* HfO₃Pb (Ima2, #46): DD-RSH-CAM theoretical largest eigenvalue gap in the neighborhood of the Fermi level 3.897 eV, theoretical ε(lowest unoccupied) − ε(highest occupied) 3.897 eV [experiment: HfO3Pb (perovskite, Pbam): band gap 3.4 eV (optical measurement)]
* LiGeBO4 (I-4), O vacancy: r2SCAN with HSE06 band edges (remark: further charges may be stable) (+1/+2) charge transition level above the VBM 2.58 eV, (+1/+2) charge transition level below the CBM 4.20 eV, (0/+1) charge transition level above the VBM 2.84 eV, (0/+1) charge transition level below the CBM 3.94 eV
* Ca₂MgO₆Pu (P2₁/c, #14): r2SCAN+U theoretical direct band gap 1.17 eV
* Ca2NiPdIn4 (Amm2): MACE-MPA-0 (machine-learned potential) mean atomic volume 22.6 Å3/atom
* monoclinic YTaO₄(001) covered by trigonal AlPO₄(10-10): r2SCAN+rVV10 shortest interatomic distance across the interface 1.86 Å
* O₃Rh₂ (Pbcn, #60), (001)-oriented surface, terminated by a half layer of O, with O and Rh beneath, from the bulk band edges: r²SCAN surface ionization potential (IP) 6.37 eV
* Mn₈Nb₃Sn₄Ta (Pm-3m, #221): GGA-PBEsol mean atomic volume 14.2 Å3/atom
* CaTi(PO4)2 (C2/c): r²SCAN formation enthalpy -2.92 eV atom⁻¹
* FeO₆Si₂ (C2/c, #15): r2SCAN+U+rVV10 shifted to the HSE06 gap direct absorption edge (α = 1 μm⁻¹) 2.89 eV, theoretical blueshift of the absorption onset from the bandgap 0.13 eV, direct absorption edge (α = 10 μm⁻¹) 3.27 eV, α_direct at λ = 589 nm 0.00 per μm, limiting efficiency of a 0.5-micrometre-thick solar cell based on the direct absorption spectrum 4.4 %
* CsMgSb (P4/nmm, #129): GGA-PBEsol (remark: doubtful) average ε∞ 8.063, average κL at 300 K 2.040 W/(m·K), lattice thermal conductivity perpendicular to the c axis at 300 K 2.660 W/(m·K), κph ∥ c at 300 K 0.801 W/(m·K), average lattice thermal conductivity of the isotopically pure crystal at 300 K 2.071 W/(m·K), n∞ (orientational average) 2.840
* AlSiZr₂ (Pmmn, #59): r²SCAN ρλ product along the least favorable axis 29.5 ×10⁻¹⁶ Ω m²
* Ni₂Ta₃ (I4/mmm, #139): GGA-PBEsol softest optical mode frequency at q = 0 (negative if unstable) 102.8 cm⁻¹
* KNaTe (Pnma, #62), conduction electrons: r2SCAN with spin–orbit coupling S (900 K, doping 1e+18 cm⁻³) -456 μV K⁻¹, S (900 K, doping 1e+19 cm⁻³) -263 μV K⁻¹, S (900 K, doping 1e+20 cm⁻³) -102 μV K⁻¹
* BiTaSe4 (C2/m): r2SCAN+D3(BJ) D_calc 7.371 g/cc, average nearest-neighbor distance 2.632 Å, lattice parameter along the a axis 13.75 Å, unit-cell parameter b 3.782 Å, length of lattice vector c 6.957 Å, lattice parameter β (conventional cell) 118.5 °
* CaNi₂O₄ (Cmcm, #63): r2SCAN+U nickel 3d occupation number per atom 8.1, mean energy of the filled nickel 3d states measured from the Fermi level -3.68 eV, oxygen 2p occupation number per atom 5.1, mean energy of the filled oxygen 2p states measured from the Fermi level -3.10 eV
* Si₂C₆H₁₈S (C2/c, #15): r²SCAN formation enthalpy -0.27 eV atom⁻¹